LaNi4Ir (space group Cmmm) by r²SCAN → reflectance (450 nm) 58 %, reflectance (550 nm) 63 %, reflectance (633 nm) 64 %, reflectance (650 nm) 64 %
MoTeO₆ (space group R-3), O self-interstitial by DD-RSH-CAM → transition level above valence band (+2/+1) 1.84 eV, transition level below conduction band (+2/+1) 1.62 eV
C₂H₃BF₄LiN (space group P2₁/c) by r²SCAN+rVV10 shifted to the HSE06 gap → refractive index at 589 nm (at 47° from c) 1.38, refractive index at 589 nm (along b) 1.45, refractive index at 589 nm (at 40° from a) 1.48
CaMg₅Se₆ (131) surface (space group C2/m), CaMg₅Se₅ termination above Se by r²SCAN → surface energy 0.4 J/m²
Eu (space group P63/mmc) by HSE06 → calculated band gap 0.0 eV [expt.: Eu (phase not stated): band gap = 0 eV (metallic, no gap)]
LaPt₂Sn₂ (001) surface (space group P2₁/m), Pt termination above 2 Sn by r²SCAN → work function 4.9 eV
La3InO6 (space group Cmc21) by r²SCAN → calculated band gap 3.3 eV
MgHg2Se3 (space group Imm2) by r²SCAN+rVV10 → energy of formation -0.6 eV per atom
PtRh3Al (space group Imm2) by HISS → calculated band gap 0.0 eV
Ag₂AuZnGa (space group P2₁/m) by r²SCAN → mean Bader charge (Ag) -0.08 e, mean Bader charge (Au) -0.60 e, mean Bader charge (Zn) 0.39 e, mean Bader charge (Ga) 0.37 e
Rh₃Ga₂Al₂ (space group R-3m) by r²SCAN → field gradient Vzz (Ga) -6.54 ×10²¹ V/m², field gradient's asymmetry (Ga) 0.00, quadrupole coupling size (Ga) 27.1 MHz, highest NQR line (Ga) 13.5 MHz, field gradient Vzz (Al) 2.02 ×10²¹ V/m², field gradient's asymmetry (Al) 0.00
ThOs2Si2 (space group I4/mmm) by r²SCAN → electrons per atom (filled shells, Th 6d) 2.7, band centre from the Fermi level (filled shells, Th 6d) -3.13 eV, electrons per atom (filled shells, Th 5f) 0.6, band centre from the Fermi level (filled shells, Th 5f) -2.10 eV, electrons per atom (filled shells, Os 5d) 7.2, band centre from the Fermi level (filled shells, Os 5d) -2.79 eV
BaY₂Se₄ (space group Pnma) by r²SCAN → lattice thermal conductivity along a at 300 K by the Boltzmann equation in r2SCAN 1.69 W/(m K), lattice thermal conductivity along b at 300 K by the Boltzmann equation in r2SCAN 3.68 W/(m K), lattice thermal conductivity along c at 300 K by the Boltzmann equation in r2SCAN 1.77 W/(m K), free path beyond which half of the heat is carried at 300 K by the Boltzmann equation in r2SCAN 22.6 nm, mean lattice thermal conductivity with one isotope of each element at 300 K by the Boltzmann equation in r2SCAN 2.41 W/(m K), share of the heat-carrying phonons' scattering that is by four-phonon collisions at 300 K by the Boltzmann equation in r2SCAN 8.0 %
CaVO3 (space group Cmcm) by HSE06 → calculated band gap 3.8 eV
ordered Cd₀.₂₅Hg₀.₇₅Te (11-20) surface (space group R3m), 6.9 Å film by HISS → surface ionization energy 5.6 eV
LaMg₂Sn (space group P4/mmm) by r²SCAN → interband ε2 (0.5 eV) 24, interband ε2 (0.75 eV) 27, interband ε2 (1 eV) 25, interband ε2 (1.25 eV) 21, interband ε2 (1.5 eV) 20, interband ε2 (2 eV) 25
Ba₂Si₃O₈ (space group P2₁/c), substitutional Al on the Si site, site 4e at 0.47 0.68 0.31 by r²SCAN with HSE06 band edges → emission width at 300 K (electron capture at charge 0) 0.73 eV
Pd₈AgAs₂ (space group C2/m) by r²SCAN → electrons per atom (filled shells, Pd 4d) 9.3, band centre from the Fermi level (filled shells, Pd 4d) -2.69 eV, electrons per atom (filled shells, Ag 4d) 9.8, band centre from the Fermi level (filled shells, Ag 4d) -4.10 eV, electrons per atom (filled shells, As 4s) 1.6, band centre from the Fermi level (filled shells, As 4s) -12.38 eV
Rb3AlBi2 (space group Ibam) by r²SCAN shifted to the HSE06 gap+SOC → refractive index at long wavelengths 3.17, electronic permittivity 10.1, refractive index at 589 nm 3.09, birefringence at long wavelengths 0.265, birefringence at 589 nm 0.652, onset of direct absorption at 1 per μm 0.42 eV
PdPt5Cu6 (space group P2/m) by r²SCAN → mean interband ε2 from 800 to 2500 nm 35
TlBi2 (space group P6/mmm) by r²SCAN+rVV10 → calculated band gap 0.0 eV [expt.: band gap = 0 eV (a metal, no gap)]
Mo2Cr3B2 (space group C2/m) by r²SCAN → largest spin moment within a sphere 1.40 μB
SrRh2F11 (space group I4/mcm) by r²SCAN → calculated band gap 0.1 eV
Rh₁₃Ir₃ (space group Amm2) by r²SCAN → states at Fermi level with spin-orbit coupling 1.41 per eV per atom, cohesive energy with spin-orbit coupling 5.44 eV/atom